* monoclinic OsInGa2 [No. 14]: r2SCANh electronic band gap (r2SCANh hybrid meta-GGA) 1.16 eV
* K2PaF7 [C2/c]: HSE06 calculated energy gap 6.36 eV
* spinel HgCr2S4: PBEsol total magnetic moment per atom 0.85 Bohr magnetons per atom [expt.: saturation moment per atom 0.764 μB (spinel)]
* tetragonal K3Zn8Sb6As2 [No. 139]: r2SCAN+rVV10 total magnetic moment per atom 0.00 Bohr magnetons per atom
* hexagonal TaMnP [No. 189]: r²SCAN crystal density 11.10 g/cm^3, E_compound − E_competing phases 32 meV per atom, cohesive energy (E_coh) 5.60 eV atom⁻¹, total DOS at the Fermi energy 0.42 per eV per atom
* Ti2MoRu [P4/mmm]: PBEsol C13 134.3 GPa, C33 343.1 GPa, C44 75.22 GPa, Drude plasma energy ħω_p averaged over directions 6.746 eV, free-carrier plasma energy in the ab plane 6.927 eV, intraband plasma energy for polarisation parallel to the c axis 6.368 eV
* hexagonal HfCl3 [No. 189]: r2SCAN+rVV10 crystal density 4.59 g/cm^3
* 10-nm-thick Ba-doped Ga20In16N36: VASP (PBE+U) defect level position above Ev 1.021 eV, electron-capture barrier energy 0.0597 eV, log₁₀ τ_SRH -9.36 s, η_IQE at 1000 A cm⁻² 1.12 %
* tetragonal LuScP2O8 [No. 119]: mBJ electron effective mass 6.09 m_0
* BeB2Se4 [I-42m]: r²SCAN (remark: without LO-TO splitting) highest optical phonon frequency at Γ 696 1/cm
* cubic NaAuZn2 [No. 225]: r²SCAN crystal density 8.88 g/cm^3, cohesive energy (E_coh) 2.01 eV atom⁻¹, total DOS at the Fermi energy 0.28 per eV per atom
* cubic KPdCrF6 [No. 216]: HSE06 calculated min. direct gap 4.17 eV, crystal density 3.82 g/cm^3
* orthorhombic Ga2AsSeBr [No. 36]: rev-vdW-DF2 volume 26.3 A^3/atom
* tetragonal RbLaF4 [No. 141]: r²SCAN crystal density 4.59 g/cm^3, cohesive energy (E_coh) 5.33 eV atom⁻¹
* tetragonal Mg3H2Cl4 [No. 139]: PBEsol static εr 8.8
* rhombohedral Ba2PI [No. 166]: the RPA on the volume (on PBEsol's orbitals) RPA equilibrium volume 39.61 A^3/atom
* Li2MnWO6 [R3]: r²SCAN crystal density 6.14 g/cm^3, E_compound − E_competing phases 51 meV per atom, cohesive energy (E_coh) 5.39 eV atom⁻¹
* Na2SbAsS4 [P21]: r2SCAN+rVV10 ΔHf -0.75 eV atom⁻¹
* tetragonal LiTiPd2Sb2 [No. 122]: PBE crystal density 7.06 g/cm^3, cohesive energy (E_coh) 3.91 eV atom⁻¹, total DOS at the Fermi energy 0.67 per eV per atom
* monoclinic NiC2N2H8(C2O4) [No. 12]: r2SCAN+rVV10 volume 8.2 A^3/atom [expt.: volume 8.53 Å³/atom (293 K, diffraction)]
* ScCu2N2Cl [P-6m2], neutral Cl-on-N antisite, 24-atom cell, from the pure elements: PBEsol E_form -1.87 eV
* cubic Hf3Ni3Sb4 [No. 220], compare: mixture: PBEsol against the same mixture PBEsol energy relative to the mixture of competing phases -11 meV per atom
* LiCoO2 [C2/m]: HSE06 calculated min. direct gap 3.22 eV
* SrPr4Pt5 [Cmcm]: r2SCAN, from the Fermi surface average plasma frequency 3.97 eV